DFT results

NiAg3 in P-6m2, #187
functional: EAM (force field)
remark: without LO-TO splitting
maximum zone-center phonon frequency (no LO-TO splitting): 214 1/cm

SnGe4C in I-4m2, #119
functional: LAK
remark: doubtful: it includes the strain energy of another functional's geometry
E_f: 0.57 eV per atom

CaAcSb in I4/mmm, #139
functional: PBEsol with the coupling to phonons
linear specific heat coefficient: 5.21 mJ/(mol K²)

maldonite (Au2Bi)
functional: SevenNet-0 (machine-learned potential)
atomic volume: 22.2 Å³/atom
experiment: volume = 20.87 Å³/atom (diffraction)

Tl2NiMnO6 in R3, #146
functional: r2SCAN+U
atomic volume: 11.2 Å³/atom

ScGa3O6 in R3, #146
functional: an optimally tuned hybrid (PBE-based, with a spin-orbit correction)
calculated energy difference ΔEg between the smallest direct and fundamental band gaps using the optimally tuned (OT) hybrid: 0.13 eV

Pb2LaIrO6 in R-3, #148
functional: PBEsol
calculated band gap: 0.00 eV

KLa2Ta3O11 in P321, #150
functional: r²SCAN
atomic volume: 13.7 Å³/atom

GaN, uniaxially strained by -1% along [0001]
functional: PBE+rVV10L
strain energy Es: 1.238 meV per atom
σ (uniaxial, tension positive): -3.281 GPa

KMnF3 in Cmcm
functional: a learned potential, on a structure that the potential relaxed and DFT didn't
volume after relaxation with a machine-learning interatomic potential instead of DFT: 14.21 Å³/atom
MLIP formation energy (MLIP-relaxed structure, no DFT relaxation): -3.015 eV per atom
ΔE_MLIP vs. competing phases (MLIP-relaxed, not DFT-relaxed): 42 meV per atom
experiment: KMnF3 (Pm-3m): volume = 14.66 Å³/atom (190 K, diffraction)

NaCl-type LaS, under biaxial strain of -2.4% in the (001) plane, other dimensions fixed
functional: PBEsol
bulk resistivity × MFP, basal plane: 10.48 10⁻¹⁶ Ω m²
ρ0 × λ (∥ c): 11.34 10⁻¹⁶ Ω m²
strain energy Es: 23.75 meV per atom
average in-plane normal stress (+ tensile, − compressive): -6.952 GPa

W4Al2CN in P-3m1
functional: PBEsol
mean density of states in a window of roughly ±0.2 eV centred on EF: 0.752 states/eV per atom

MnFe2IrO8 in C2/m, #12
functional: r²SCAN
E_f: -1.43 eV per atom

In2AlN3 in Cmc21, #36
functional: PBE
a-axis length: 10.29 Å
b-axis lattice constant: 5.924 Å
c-axis length: 5.500 Å
crystallographic density Dx: 5.914 g/cm³
mean NN distance: 1.998 Å
minimum nearest-neighbour distance: 1.905 Å

TbSc4S5 in R-3m
functional: r²SCAN
crystallographic density Dx: 4.49 g/cm³
energy above the lowest-energy combination of other phases: 22 meV per atom
Fermi-level density of states: 0.50 per eV per atom

ordered In0.5AlGa0.5Se3 in Cm, #8, two-dimensional (2D) nanosheet, layer count 1
functional: PET-OMAD-S+D3(BJ) (machine-learned potential)
energy of cleavage: 0.63 J/m²